DFT results

hybrid DFT (HSE06) run on P3N5 in P21/c finished: theoretical smallest direct band-gap energy E_g,dir = 4.85 eV
hybrid DFT (HSE06) run on triclinic C8H8ClNO6 in P-1 finished: theoretical smallest direct band-gap energy E_g,dir = 3.93 eV, theoretical SOC-corrected band gap = 3.55 eV
hybrid DFT (HSE06) run on tetragonal SnAl2Se4 in I4/m finished: theoretical smallest direct band-gap energy E_g,dir = 1.51 eV, theoretical SOC-corrected band gap = 1.19 eV, theoretical lowest direct bandgap including spin-orbit interaction = 1.47 eV
hybrid DFT (HSE06) run on chalcopyrite-type zinc silicon phosphide finished: theoretical smallest direct band-gap energy E_g,dir = 1.96 eV [experiment: smallest direct gap 3.03 eV (80 K, thermoreflection)]
r²SCAN+rVV10 run on monoclinic Ge2SiAs3 in C2/m finished: theoretical smallest direct band-gap energy E_g,dir = 0.72 eV
hybrid DFT (HSE06) run on monoclinic TcTlH2Cl8 in C2/m finished: theoretical smallest direct band-gap energy E_g,dir = 0.79 eV
hybrid DFT (HSE06) run on monoclinic ZnSr2SbN in P21/m finished: theoretical smallest direct band-gap energy E_g,dir = 1.51 eV, theoretical SOC-corrected band gap = 1.00 eV, theoretical lowest direct bandgap including spin-orbit interaction = 1.48 eV
DFT (r2SCAN) run on rhombohedral SiO2 (silica) in R32 finished: theoretical smallest direct band-gap energy E_g,dir = 6.43 eV [experiment: SiO2 (P42/mnm): optical gap 8.75 eV (single crystal, 290 K, optical absorption threshold)]
hybrid DFT (HSE06) run on AgAlGeSe4 in I-4 finished: theoretical smallest direct band-gap energy E_g,dir = 2.50 eV
DFT (r2SCAN) run on monoclinic CrFe2K2Se4 in C2/m finished: theoretical smallest direct band-gap energy E_g,dir = 0.33 eV
hybrid DFT (HSE06) run on hexagonal In2AgNaO4 in P63/mmc finished: theoretical smallest direct band-gap energy E_g,dir = 2.97 eV, theoretical SOC-corrected band gap = 2.09 eV
DFT (r2SCAN) run on Li8P2S in Immm finished: theoretical smallest direct band-gap energy E_g,dir = 1.81 eV
r²SCANh run on monoclinic BiNbO4 (bismuth niobate) in Cc finished: theoretical smallest direct band-gap energy E_g,dir = 4.06 eV, theoretical SOC-corrected band gap = 3.51 eV, calculated density = 7.33 g/cc, ΔE vs. competing phases = 27 meV per atom [experiment: BiNbO4 (phase not stated): band gap 2.6 eV, density 7.297 g/cm³ (from XRD lattice parameters); BiNbO4 (P-1): optical gap 3.36 eV (at an unstated temperature, by diffuse reflectance, on a polycrystal)]
hybrid DFT (HSE06) run on triclinic Ag3YbCl6 in P-1 finished: theoretical smallest direct band-gap energy E_g,dir = 2.21 eV
r²SCAN+U+rVV10 run on trigonal NpCuNaCl6 in P-31c finished: theoretical smallest direct band-gap energy E_g,dir = 1.10 eV, theoretical SOC-corrected band gap = 1.05 eV
hybrid DFT (HSE06) run on orthorhombic ZrRb2As2 in Ibam finished: theoretical smallest direct band-gap energy E_g,dir = 1.20 eV, theoretical SOC-corrected band gap = 1.19 eV
r²SCAN+rVV10 run on monoclinic SnLiCsAs2 in C2/m finished: theoretical smallest direct band-gap energy E_g,dir = 0.44 eV, theoretical SOC-corrected band gap = 0.33 eV
hybrid DFT (HSE06) run on monoclinic Zn2Na2TeO6 in C2/m finished: theoretical smallest direct band-gap energy E_g,dir = 4.01 eV, theoretical SOC-corrected band gap = 3.89 eV, theoretical lowest direct bandgap including spin-orbit interaction = 4.01 eV
PBE0 run on tetragonal PbBaLi2O4 in I-42m finished: theoretical smallest direct band-gap energy E_g,dir = 3.95 eV, calculated density = 6.07 g/cc, ΔE vs. competing phases = 41 meV per atom
hybrid DFT (HSE06) run on Na3CrTi2S6 in C2/m finished: theoretical smallest direct band-gap energy E_g,dir = 1.54 eV
hybrid DFT (HSE06) run on orthorhombic MnNaKO2 in Cccm finished: theoretical smallest direct band-gap energy E_g,dir = 2.68 eV
hybrid DFT (HSE06) run on monoclinic PbH2F6 in C2/c finished: theoretical smallest direct band-gap energy E_g,dir = 4.36 eV, theoretical SOC-corrected band gap = 4.38 eV, theoretical lowest direct bandgap including spin-orbit interaction = 4.38 eV
r²SCAN+U+rVV10 run on monoclinic MnZn2Cl6 in C2/c finished: theoretical smallest direct band-gap energy E_g,dir = 4.08 eV
r²SCAN+rVV10 run on triclinic SrH4S3O12 in P-1 finished: theoretical smallest direct band-gap energy E_g,dir = 6.81 eV
DFT (r2SCAN) run on monoclinic Mg3Sr2H10 in C2/m finished: theoretical smallest direct band-gap energy E_g,dir = 3.74 eV
B3LYP run on BiCu3O2(SeO3)2Cl in Pmmn finished: theoretical smallest direct band-gap energy E_g,dir = 3.13 eV
an optimally tuned hybrid with spin-orbit coupling run on Ba5(BO3)3F in Pnma, on the r2SCAN structure finished: theoretical smallest direct band-gap energy E_g,dir = 7.13 eV [experiment: optical gap 5.42 eV (orthorhombic, Sr5(BO3)3F type, single crystal, 80 K, optical absorption)]
hybrid DFT (HSE06) run on hexagonal InLiSi in P63mc finished: theoretical smallest direct band-gap energy E_g,dir = 0.83 eV
hybrid DFT (HSE06) run on NdSc(PO4)2 in I-4m2 (remark: 4f levels left out) finished: theoretical smallest direct band-gap energy E_g,dir = 6.05 eV, theoretical SOC-corrected band gap = 5.92 eV
hybrid DFT (HSE06) run on monoclinic W3LiO9F in Cc finished: theoretical smallest direct band-gap energy E_g,dir = 3.98 eV, theoretical SOC-corrected band gap = 3.63 eV
hybrid DFT (HSE06) run on triclinic FeRbSi3O8 in P-1 finished: theoretical smallest direct band-gap energy E_g,dir = 4.88 eV
GW (G₀W₀@HSE06) run on HgGeSe in P3m1 finished: theoretical smallest direct band-gap energy E_g,dir = 1.71 eV, QP renormalization factor Z_VBM = 0.78, CBM quasiparticle weight Z = 0.80, theoretical SOC-corrected band gap = 0.65 eV, theoretical lowest direct bandgap including spin-orbit interaction = 1.65 eV